Task: estimate the PET-OMAD-S (machine-learned potential) result for xenotime YPO4 in I41/amd.
Answer: lowest optical phonon at the zone centre (negative if imaginary) 109.4 cm⁻¹, mean linear thermal expansion coefficient at 300 K 4.664 10⁻⁶/K, thermal expansion coefficient across the c axis at 300 K 4.239 10⁻⁶/K, thermal expansion coefficient along the c axis at 300 K 5.514 10⁻⁶/K, mean Grüneisen parameter at 300 K 0.825 and heat capacity at constant pressure at 300 K 101.22 J/(mol K)
Experimentally, it has a linear thermal expansion coefficient of 5.4 10⁻⁶/K (xenotime, high-temperature XRD), a linear thermal expansion coefficient of 5.9 10⁻⁶/K (zircon, along c, 293 to 793 K, high-temperature XRD) and a heat capacity of 99.24 J/(mol K) (298.15 K, experimental value quoted from Gavrichev et al. 2010).

Q: What does PET-OMAD-S (machine-learned potential) give for rutile SnO<sub>2</sub>?
A: The lowest optical phonon at the zone centre (negative if imaginary) is 54.51 cm⁻¹, the mean linear thermal expansion coefficient at 300 K is 3.719 10⁻⁶/K, the thermal expansion coefficient across the c axis at 300 K is 4.153 10⁻⁶/K, the thermal expansion coefficient along the c axis at 300 K is 2.850 10⁻⁶/K, the mean Grüneisen parameter at 300 K is 0.772 and the heat capacity at constant pressure at 300 K is 56.85 J/(mol K).
In the lab, it shows a linear thermal expansion coefficient of 4 10⁻⁶/K (tetragonal), a linear thermal expansion coefficient of 4 10⁻⁶/K (in the basal plane, 295 K), a linear thermal expansion coefficient of 3.7 10⁻⁶/K (along c, 295 K), a Grüneisen parameter of 0.88 and a heat capacity of 52.6 J/(mol K) (tetragonal, 298 K).

Q: What does PET-OMAD-S (machine-learned potential) give for chalcopyrite CuAlTe<sub>2</sub>?
A: The lowest optical phonon at the zone centre (negative if imaginary) is 48.12 cm⁻¹, the mean linear thermal expansion coefficient at 300 K is 6.827 10⁻⁶/K, the mean Grüneisen parameter at 300 K is 0.799, the heat capacity at constant pressure at 300 K is 94.28 J/(mol K) and the entropy at 298.15 K is 154.08 J/(mol K).
Experiment gives it a linear thermal expansion coefficient of 9.13 10⁻⁶/K (chalcopyrite, powder, 298 K, average over directions, (2a+c)/3, X-ray diffraction).

Q: What does DFT (PBEsol) give for inverse perovskite Ca<sub>3</sub>PbO?
A: The lowest optical phonon at the zone centre (negative if imaginary) is 99.80 cm⁻¹, the mean linear thermal expansion coefficient at 300 K is 15.50 10⁻⁶/K, the heat capacity at constant pressure at 300 K is 118.00 J/(mol K) and the entropy at 298.15 K is 162.85 J/(mol K).

Q: What does DFT (PBEsol) give for zircon-type LuVO<sub>4</sub> in I4<sub>1</sub>/amd?
A: The lowest optical phonon at the zone centre (negative if imaginary) is 89.90 cm⁻¹, the mean linear thermal expansion coefficient at 300 K is 3.865 10⁻⁶/K, the mean Grüneisen parameter at 300 K is 0.694, the heat capacity at constant pressure at 300 K is 112.20 J/(mol K) and the entropy at 298.15 K is 122.40 J/(mol K).
Experiment gives it a linear thermal expansion coefficient of 6.34 10⁻⁶/K (zircon, 298 to 1273 K, average over axes, high-temperature XRD).

Q: What does DFT (PBEsol) give for Nb1 O1 in Pm-3m?
A: The lowest optical phonon at the zone centre (negative if imaginary) is 165.4 cm⁻¹, the mean linear thermal expansion coefficient at 300 K is 4.956 10⁻⁶/K, the mean Grüneisen parameter at 300 K is 1.445, the heat capacity at constant pressure at 300 K is 40.44 J/(mol K) and the entropy at 298.15 K is 39.58 J/(mol K).
As measured, it has a linear thermal expansion coefficient of 4.8 10⁻⁶/K (295 to 1123 K, quoted in a table), a heat capacity of 9.86 cal/(mol K) (298 K) and a standard entropy of 48.1 J/(mol K) (298 K).

Q: What does DFT (PBEsol) give for cubic Na<sub>3</sub>Sb in Fm-3m?
A: The lowest optical phonon at the zone centre (negative if imaginary) is 85.22 cm⁻¹, the mean linear thermal expansion coefficient at 300 K is 43.30 10⁻⁶/K, the mean Grüneisen parameter at 300 K is 1.915, the heat capacity at constant pressure at 300 K is 103.92 J/(mol K) and the entropy at 298.15 K is 171.52 J/(mol K).
Experiment gives Na3Sb (P63/mmc) a standard entropy of 176.2 J/(mol K) (298 K).

Task: estimate the DFT (PBEsol) result for P1 Ta1 in I4<sub>1</sub>md (at 4 GPa).
Answer: lowest optical phonon at the zone centre (negative if imaginary) 146.9 cm⁻¹, mean linear thermal expansion coefficient at 300 K 4.628 10⁻⁶/K, mean Grüneisen parameter at 300 K 1.391, heat capacity at constant pressure at 300 K 42.96 J/(mol K) and entropy at 298.15 K 47.00 J/(mol K)

Task: estimate the PET-OMAD-S (machine-learned potential) result for pyrite-type RuS2 in Pa-3.
Answer: lowest optical phonon at the zone centre (negative if imaginary) 172.6 cm⁻¹, mean linear thermal expansion coefficient at 300 K 6.704 10⁻⁶/K, mean Grüneisen parameter at 300 K 1.468, heat capacity at constant pressure at 300 K 63.18 J/(mol K) and entropy at 298.15 K 58.02 J/(mol K)
In the lab, it shows a heat capacity of 62.2 J/(mol K) (pyrite type, 298 K) and a standard entropy of 56.04 J/(mol K) (powder, 298.15 K, adiabatic calorimetry).

Q: What does DFT (PBEsol) give for I1 P1 Sr2 in R-3m?
A: The lowest optical phonon at the zone centre (negative if imaginary) is 62.19 cm⁻¹, the mean linear thermal expansion coefficient at 300 K is 18.24 10⁻⁶/K, the thermal expansion coefficient across the c axis at 300 K is 15.26 10⁻⁶/K, the thermal expansion coefficient along the c axis at 300 K is 24.20 10⁻⁶/K, the mean Grüneisen parameter at 300 K is 1.440 and the heat capacity at constant pressure at 300 K is 98.44 J/(mol K).

Q: What does DFT (PBEsol) give for Ge1 Mg1 P2 in I-42d?
A: The lowest optical phonon at the zone centre (negative if imaginary) is 98.63 cm⁻¹, the mean linear thermal expansion coefficient at 300 K is 2.979 10⁻⁶/K, the mean Grüneisen parameter at 300 K is 0.372, the heat capacity at constant pressure at 300 K is 87.32 J/(mol K) and the entropy at 298.15 K is 105.44 J/(mol K).

Q: What does PET-OMAD-S (machine-learned potential) give for FeB-type LaSi?
A: The lowest optical phonon at the zone centre (negative if imaginary) is 81.51 cm⁻¹, the mean linear thermal expansion coefficient at 300 K is 12.61 10⁻⁶/K, the mean Grüneisen parameter at 300 K is 1.574, the heat capacity at constant pressure at 300 K is 47.90 J/(mol K) and the entropy at 298.15 K is 70.60 J/(mol K).
As measured, LaSi (Pnma) has a linear thermal expansion coefficient of 8.3 10⁻⁶/K (293 to 793 K).

Q: What does PET-OMAD-S (machine-learned potential) give for C3 Ta2 Zr1 in Immm?
A: The lowest optical phonon at the zone centre (negative if imaginary) is 119.7 cm⁻¹, the mean linear thermal expansion coefficient at 300 K is 5.573 10⁻⁶/K, the mean Grüneisen parameter at 300 K is 1.734, the heat capacity at constant pressure at 300 K is 111.18 J/(mol K) and the entropy at 298.15 K is 120.42 J/(mol K).

Task: estimate the PET-OMAD-S (machine-learned potential) result for F2 H1 Na1 in R-3m.
Answer: lowest optical phonon at the zone centre (negative if imaginary) 153.1 cm⁻¹, mean linear thermal expansion coefficient at 300 K 33.06 10⁻⁶/K, thermal expansion coefficient across the c axis at 300 K 48.87 10⁻⁶/K, thermal expansion coefficient along the c axis at 300 K 1.460 10⁻⁶/K, mean Grüneisen parameter at 300 K 1.195 and heat capacity at constant pressure at 300 K 71.08 J/(mol K)
In experiments on it, the heat capacity is 75 J/(mol K) (298 K).

Task: estimate the PET-OMAD-S (machine-learned potential) result for Bi2 Cl1 Lu1 O4 in P4/mmm.
Answer: lowest optical phonon at the zone centre (negative if imaginary) 74.96 cm⁻¹, mean linear thermal expansion coefficient at 300 K 14.49 10⁻⁶/K, mean Grüneisen parameter at 300 K 1.314, heat capacity at constant pressure at 300 K 174.88 J/(mol K) and entropy at 298.15 K 216.00 J/(mol K)

Task: estimate the PET-OMAD-S (machine-learned potential) result for As2 O6 Pb1 in P-31m.
Answer: lowest optical phonon at the zone centre (negative if imaginary) 80.82 cm⁻¹, mean linear thermal expansion coefficient at 300 K 7.702 10⁻⁶/K, mean Grüneisen parameter at 300 K 1.076, heat capacity at constant pressure at 300 K 165.96 J/(mol K) and entropy at 298.15 K 178.47 J/(mol K)

Q: What does PET-OMAD-S (machine-learned potential) give for C1 O4 Zr1 in I4<sub>1</sub>/amd?
A: The lowest optical phonon at the zone centre (negative if imaginary) is 124.1 cm⁻¹, the mean linear thermal expansion coefficient at 300 K is 4.641 10⁻⁶/K, the thermal expansion coefficient across the c axis at 300 K is 6.005 10⁻⁶/K, the thermal expansion coefficient along the c axis at 300 K is 1.912 10⁻⁶/K, the mean Grüneisen parameter at 300 K is 1.055 and the heat capacity at constant pressure at 300 K is 90.18 J/(mol K).

Task: estimate the DFT (PBEsol) result for chalcopyrite CuGaSe<sub>2</sub>.
Answer: lowest optical phonon at the zone centre (negative if imaginary) 63.89 cm⁻¹, mean linear thermal expansion coefficient at 300 K 7.689 10⁻⁶/K, mean Grüneisen parameter at 300 K 0.898, heat capacity at constant pressure at 300 K 95.00 J/(mol K) and entropy at 298.15 K 144.84 J/(mol K)
In experiments on CuGaSe2 (I-42d), the linear thermal expansion coefficient is 5.2 10⁻⁶/K (chalcopyrite, along c, 300 to 670 K).

Q: What does DFT (PBEsol) give for antifluorite Na<sub>2</sub>Se?
A: The lowest optical phonon at the zone centre (negative if imaginary) is 158.5 cm⁻¹, the mean linear thermal expansion coefficient at 300 K is 26.85 10⁻⁶/K, the mean Grüneisen parameter at 300 K is 1.328, the heat capacity at constant pressure at 300 K is 74.19 J/(mol K) and the entropy at 298.15 K is 111.51 J/(mol K).

Q: What does PET-OMAD-S (machine-learned potential) give for I1 In1 in Cmcm (at 2 GPa)?
A: The lowest optical phonon at the zone centre (negative if imaginary) is 33.42 cm⁻¹, the mean linear thermal expansion coefficient at 300 K is 28.55 10⁻⁶/K, the mean Grüneisen parameter at 300 K is 2.020, the heat capacity at constant pressure at 300 K is 51.98 J/(mol K) and the entropy at 298.15 K is 109.92 J/(mol K).
In experiments on I1 In1 (Cmcm) at ambient pressure, the linear thermal expansion coefficient is 17 10⁻⁶/K (along a, 295 K, room-temperature value quoted from Sidorov et al.), the heat capacity is 52.7 J/(mol K) (single crystal, 300 K) and the standard entropy is 130 J/(mol K) (298 K).

Task: estimate the PET-OMAD-S (machine-learned potential) result for B20 CoSi in P2<sub>1</sub>3 (at 4.5 GPa).
Answer: lowest optical phonon at the zone centre (negative if imaginary) 197.8 cm⁻¹, mean linear thermal expansion coefficient at 300 K 8.062 10⁻⁶/K, mean Grüneisen parameter at 300 K 1.772, heat capacity at constant pressure at 300 K 42.48 J/(mol K) and entropy at 298.15 K 39.76 J/(mol K)
In experiments on CoSi (P213) at ambient pressure, the linear thermal expansion coefficient is 11.1 10⁻⁶/K (293 to 1073 K), the heat capacity is 10.6 cal/(mol K) (293 K) and the standard entropy is 10.3 cal/(mol K) (single crystal, 298 K).

Q: What does PET-OMAD-S (machine-learned potential) give for WAs in I41md?
A: The lowest optical phonon at the zone centre (negative if imaginary) is 100.6 cm⁻¹, the mean linear thermal expansion coefficient at 300 K is 6.330 10⁻⁶/K, the mean Grüneisen parameter at 300 K is 1.645, the heat capacity at constant pressure at 300 K is 46.92 J/(mol K) and the entropy at 298.15 K is 65.18 J/(mol K).

Task: estimate the PET-OMAD-S (machine-learned potential) result for Li3Al2 in R-3m.
Answer: lowest optical phonon at the zone centre (negative if imaginary) 212.1 cm⁻¹, mean linear thermal expansion coefficient at 300 K 25.22 10⁻⁶/K, thermal expansion coefficient across the c axis at 300 K 22.42 10⁻⁶/K, thermal expansion coefficient along the c axis at 300 K 30.83 10⁻⁶/K, mean Grüneisen parameter at 300 K 1.250 and heat capacity at constant pressure at 300 K 111.00 J/(mol K)

Task: estimate the DFT (PBEsol) result for pyrite-type RhSe2 in Pa-3.
Answer: lowest optical phonon at the zone centre (negative if imaginary) 60.53 cm⁻¹, mean linear thermal expansion coefficient at 300 K 7.319 10⁻⁶/K, mean Grüneisen parameter at 300 K 1.331, heat capacity at constant pressure at 300 K 72.84 J/(mol K) and entropy at 298.15 K 100.86 J/(mol K)

Task: estimate the DFT (PBEsol) result for ordered In<sub>0.5</sub>Al<sub>0.5</sub>N in R-3m.
Answer: lowest optical phonon at the zone centre (negative if imaginary) 184.9 cm⁻¹, mean linear thermal expansion coefficient at 300 K 9.311 10⁻⁶/K, thermal expansion coefficient across the c axis at 300 K 9.629 10⁻⁶/K, thermal expansion coefficient along the c axis at 300 K 8.677 10⁻⁶/K, mean Grüneisen parameter at 300 K 1.953 and heat capacity at constant pressure at 300 K 39.18 J/(mol K)

Task: estimate the DFT (PBEsol) result for rutile-type IrO<sub>2</sub>.
Answer: lowest optical phonon at the zone centre (negative if imaginary) 172.1 cm⁻¹, mean linear thermal expansion coefficient at 300 K 2.706 10⁻⁶/K, mean Grüneisen parameter at 300 K 0.867, heat capacity at constant pressure at 300 K 52.68 J/(mol K) and entropy at 298.15 K 49.53 J/(mol K)
Measurements on IrO2 (P42/mnm) find a linear thermal expansion coefficient of 1.7 10⁻⁶/K (along c, 300 K), a heat capacity of 57.3 J/(mol K) (298 K) and a standard entropy of 51 J/(mol K) (tetragonal, 298 K).

Task: estimate the PET-OMAD-S (machine-learned potential) result for hexagonal-diamond Ge in P63/mmc (started as lonsdaleite).
Answer: lowest optical phonon at the zone centre (negative if imaginary) 59.31 cm⁻¹, mean linear thermal expansion coefficient at 300 K 12.86 10⁻⁶/K, thermal expansion coefficient across the c axis at 300 K 16.43 10⁻⁶/K, thermal expansion coefficient along the c axis at 300 K 5.709 10⁻⁶/K, mean Grüneisen parameter at 300 K 1.377 and heat capacity at constant pressure at 300 K 23.57 J/(mol K)
Measurements on Ge (Fd-3m) find a Grüneisen parameter of 0.72 (298 K) and a heat capacity of 23.4 J/(mol K) (293 K, listed as c_v). Measurements on Ge (diamond (A4), Fd-3m) find a linear thermal expansion coefficient of 6 10⁻⁶/K (mean value). Measurements on Ge (diamond, Fd-3m) find a linear thermal expansion coefficient of 5.57 10⁻⁶/K and a linear thermal expansion coefficient of 5.8 10⁻⁶/K.

Task: estimate the PET-OMAD-S (machine-learned potential) result for Se1 Si1 Zr1 in P4/nmm.
Answer: lowest optical phonon at the zone centre (negative if imaginary) 109.1 cm⁻¹, mean linear thermal expansion coefficient at 300 K 9.522 10⁻⁶/K, mean Grüneisen parameter at 300 K 1.460, heat capacity at constant pressure at 300 K 69.15 J/(mol K) and entropy at 298.15 K 82.56 J/(mol K)

Q: What does DFT (PBEsol) give for Li1 N1 O3 in R-3c?
A: The lowest optical phonon at the zone centre (negative if imaginary) is 132.5 cm⁻¹, the mean linear thermal expansion coefficient at 300 K is 38.99 10⁻⁶/K, the thermal expansion coefficient across the c axis at 300 K is 24.23 10⁻⁶/K, the thermal expansion coefficient along the c axis at 300 K is 68.51 10⁻⁶/K, the mean Grüneisen parameter at 300 K is 1.797 and the heat capacity at constant pressure at 300 K is 84.45 J/(mol K).
As measured, it has a heat capacity of 83.3 J/(mol K) (298 K).

Task: estimate the DFT (PBEsol) result for Al3 As1 P2 in P3m1.
Answer: lowest optical phonon at the zone centre (negative if imaginary) 74.97 cm⁻¹, mean linear thermal expansion coefficient at 300 K 3.042 10⁻⁶/K, thermal expansion coefficient across the c axis at 300 K 2.958 10⁻⁶/K, thermal expansion coefficient along the c axis at 300 K 3.211 10⁻⁶/K, mean Grüneisen parameter at 300 K 0.451 and heat capacity at constant pressure at 300 K 127.02 J/(mol K)

Q: What does PET-OMAD-S (machine-learned potential) give for chalcopyrite AgGaSe<sub>2</sub>?
A: The lowest optical phonon at the zone centre (negative if imaginary) is 22.87 cm⁻¹, the mean linear thermal expansion coefficient at 300 K is 7.095 10⁻⁶/K, the mean Grüneisen parameter at 300 K is 0.739, the heat capacity at constant pressure at 300 K is 95.80 J/(mol K) and the entropy at 298.15 K is 164.96 J/(mol K).
In the lab, it shows a linear thermal expansion coefficient of 6.5 10⁻⁶/K (chalcopyrite, 301 K, average over axes, X-ray powder diffraction) and a standard entropy of 159.6 J/(mol K) (298 K, EMF).

Task: estimate the PET-OMAD-S (machine-learned potential) result for Ruddlesden-Popper Ba2SnO4 in I4/mmm.
Answer: lowest optical phonon at the zone centre (negative if imaginary) 88.41 cm⁻¹, mean linear thermal expansion coefficient at 300 K 11.93 10⁻⁶/K, mean Grüneisen parameter at 300 K 1.693, heat capacity at constant pressure at 300 K 153.16 J/(mol K) and entropy at 298.15 K 195.79 J/(mol K)